We ran r2SCAN meta-GGA on Mn₂CoSn₃ in Cmmm and found that its enthalpy of formation is -0.04 eV atom⁻¹.

We ran GGA-PBEsol on Zn₃SeC₃ in P6̄m2 and found that its frequency of the lowest Γ-point optical mode (negative values denote imaginary frequencies) is -341.5 1/cm.

We ran r2SCAN meta-GGA on Ca₂Cu₄GeP₃ in P4̄m2 and found that its Ge NQCC (absolute value) is 88.1 MHz and its highest ν_NQR(Ge) is 14.7 MHz.

We ran optB88-vdW on InBr₂Cl in C2 and found that its volume is 29.1 Å^3/atom.

We ran r²SCAN with HSE06 band edges on a Mg_{Y} center in Y₄GeO₈ in Pnma (crystallographic site 8d, x/a = 0.1, y/b = 0.01, z/c = 0.53) and found that its N_unpaired (q = +2) is 1, its N_unpaired (q = +1) is 0.00 and its N_unpaired (q = -1) is 0.00.

We ran r²SCAN+rVV10 on CsYbSe₂ in P6₃/mmc (evaluated at temperature T = 300 K) and found that its κL,a is 3.1 W/(m K), its κL along b is 3.1 W/(m K) and its lattice thermal conductivity κl in the c direction is 2.0 W/(m K).

We ran vdW-DF2 on Mg₂AgCl₅ in Cmcm (remark: doubtful) and found that its directionally averaged hole effective mass (harmonic mean) is 3.850 m_0.

When Cu₄ZnAl in C2/m is calculated with r2SCAN meta-GGA, the elastic tensor component C44 is 107 GPa, the elastic tensor component C55 is 55.9 GPa, the elastic tensor component C66 is 106 GPa, the elastic tensor component C15 is 3.0 GPa, the elastic tensor component C25 is -1.5 GPa and the elastic tensor component C35 is 0.7 GPa.

We ran r²SCAN+rVV10 shifted to the HSE06 gap on RbAlP₂Se₇ in C2 and found that its calculated energy difference ΔE (absorption onset minus band gap) is 0.03 eV, its direct absorption onset at α = 10 μm⁻¹ is 2.81 eV, its absorption coefficient at 589 nm from direct transitions is 0.00 per μm and its ideal solar cell efficiency for a 0.5 μm thick absorber with direct absorption only is 13.1 %.

When p-type conduction in Mg₂ZrO₄ in C2/m is calculated with r²SCAN + spin-orbit coupling, the S at carrier concentration 1e+18 cm⁻³ and T = 900 K is 813 μV K⁻¹, the S at carrier concentration 1e+19 cm⁻³ and T = 900 K is 615 μV K⁻¹, the S at carrier concentration 1e+20 cm⁻³ and T = 900 K is 419 μV K⁻¹ and the S at carrier concentration 1e+21 cm⁻³ and T = 900 K is 239 μV K⁻¹.

When P-4m2 Si3Ge(110) [diamond structure (100)] on P63/mmc WSe2(0001) is calculated with r²SCAN+rVV10, the work per unit area to separate the interface into two free surfaces is 0.397 J m-2, the shortest interatomic distance across the interface is 2.77 angstrom and the interface dipole (ID) is 0.597 eV.

When a Hᵢ⁰ center in CaCoOS in Cmc2₁ (32 atoms/cell) is calculated with r2SCAN meta-GGA, the net spin magnetization integrated over the cell is 1 Bohr magnetons and the maximum atom-resolved spin moment is 2.266 Bohr magnetons.

Measurements on ZnTe (F-43m) find a volume of 28.22 Å³/atom (diffraction). We ran GGA-PBEsol on zinc telluride (ZnTe) in P6₃mc (input structure: variant 2 in space group P63mc) and found that its volume is 27.9 Å^3/atom.

We ran r2SCAN meta-GGA on recoil-free γ-ray resonance absorption by iridium-193 in IrCuGa in P6̄m2 and found that its isomer shift (IS) at the Ir site relative to Ir metal is -0.96 mm/s.

We ran r²SCAN+rVV10 on NaBaP in P6̄2m and found that its average self-force constant of Na is 36 N/m, its average self-force constant of Ba is 63 N/m and its average self-force constant of P is 64 N/m.

When ordered CdS₀.₆Se₀.₂Te₀.₂ in Imm2 is calculated with GGA-PBEsol, the calculated minimum direct energy gap is 0.447 eV.

We ran N12 on MgCd2ZnS4 in I-4 and found that its calculated maximum bandgap in the neighbourhood of the Fermi energy is 2.174 eV and its calculated energy separation between the highest filled and lowest empty states is 2.174 eV.

When the 119Sn Mössbauer spectrum of Y2MgIr4Sn3 in P-4m2 is calculated with r2SCAN meta-GGA, the mean IS (vs. CaSnO₃ or SnO₂) is 1.45 mm/s.

We ran r2SCAN meta-GGA on ordered Ba₀.₇₅Sr₀.₀₅Ca₀.₂ in P4/mmm and found that its strontium electric field gradient (Vzz) is 1.66 ×10²¹ V/m², its electric field gradient asymmetry η at the strontium nucleus is 0.00, its Sr NQCC (absolute value) is 12.3 MHz and its highest ν_NQR(Sr) is 2.05 MHz.

We ran r2SCAN meta-GGA on Pd₄NiCuGa₂ in P4/mmm and found that its a is 4.347 angstrom, its unit cell dimension c is 5.742 angstrom, its density is 10.52 g/cm^3 and its mean nearest-neighbour (NN) spacing is 2.602 angstrom.

We ran r²SCAN and r²SCAN+rVV10 on CuAlP2S6 in R3 (remark: signs depend on the cell's orientation) and found that its ionic part of the EO coefficient r33 is 1.21 pm/V, its ionic part of the EO coefficient r22 is -0.12 pm/V, its ionic part of the EO coefficient r11 is 0.01 pm/V, its ionic part of the EO coefficient r51 is -0.10 pm/V, its ionic part of the EO coefficient r13 is -0.10 pm/V and its ionic part of the EO coefficient r41 is -0.02 pm/V.

When electrons in SrSiO3 in P-1 is calculated with HSE06 + spin-orbit coupling, the S at carrier concentration 1e+18 cm⁻³ and T = 300 K is -398 μV K⁻¹, the S at carrier concentration 1e+19 cm⁻³ and T = 300 K is -208 μV K⁻¹ and the S at carrier concentration 1e+20 cm⁻³ and T = 300 K is -66 μV K⁻¹.

When amorphous Si₀.₅₇₁N₀.₄₂₉:H (30 at.% H, 1.985 g/cm3) is calculated with r²SCAN+rVV10 (remark: a learned potential made the glass), the elastic modulus (E) is 73.792 GPa, the average bond length is 1.867 angstrom, the ΔE_form is -0.507 eV atom⁻¹ and the scalar pressure is -1.292 GPa.

We ran r2SCAN meta-GGA on HoAl2 in Fd-3m and found that its Fermi-surface rms of the electron group velocity is 0.41 ×10⁶ m/s, its ω_log is 19 meV, its Allen–Dynes root-mean-square phonon frequency ω2 is 24 meV, its electron-phonon coupling constant λ times mean square phonon energy is 250 meV², its phonon energy ħω where cumulative λ(ω) reaches λ/2 is 22 meV and its highest phonon energy ħω_max is 50 meV.

We ran r²SCAN + spin-orbit coupling on V₂MoCo in P4/mmm and found that its spin magnetization is 0.28 T.

When Mn₃FeAl₆ in Amm2 is calculated with r2SCAN meta-GGA (remark: doubtful: it relaxed to a cell whose proportions differ from the given one's by over 8%), the density of states within about 0.4 eV of the Fermi energy is 0.467 states/eV per atom, the near-EF spin polarization is -33.13 %, the polycrystalline shear modulus in the Voigt-Reuss-Hill approximation is 39.67 GPa, the Young's modulus (Voigt–Reuss–Hill average) is 106.2 GPa, the maximum zone-centre vibrational frequency of the computational cell is 363.0 1/cm and the maximum atom-resolved spin moment is 3.165 Bohr magnetons.

When holes in PbZr3O4F6 in Fm-3m is calculated with HSE06 + spin-orbit coupling, the S at carrier concentration 1e+18 cm⁻³ and T = 300 K is 466 μV K⁻¹, the S at carrier concentration 1e+19 cm⁻³ and T = 300 K is 271 μV K⁻¹, the S at carrier concentration 1e+20 cm⁻³ and T = 300 K is 99 μV K⁻¹ and the S at carrier concentration 1e+21 cm⁻³ and T = 300 K is 25 μV K⁻¹.

When α-uranyl dihydroxide is calculated with r²SCAN + spin-orbit coupling, the valence-band spin splitting is 0.00 meV, the spin-splitting coefficient αVB is 0.00 eV Å, the magnitude of the conduction-band spin splitting is 0.00 meV and the spin-splitting strength α in the conduction band is 0.00 eV Å.

We ran r2SCAN meta-GGA on Sr₃IrCu in Pmmn and found that its Sr-4d N(EF) per eV per Sr atom is 0.22, its Ir-5d N(EF) per eV per Ir atom is 0.19 and its Cu-3d N(EF) per eV per Cu atom is 0.040.

When RbCd(SO₄)₂ in P3̄ is calculated with HSE06 hybrid DFT, the calculated single-spin-channel band gap is 6.58 eV.

We ran HSE06 hybrid DFT on Ag₃Te₂ in Ibam and found that its calculated band gap including spin-orbit coupling is 0.00 eV.

When calcium monocarboaluminate (Ca₄Al₂(CO₃)(OH)₁₂·5H₂O) is calculated with r²SCAN+rVV10 (remark: without LO-TO splitting), the top zone-centre optical mode is 3835 1/cm.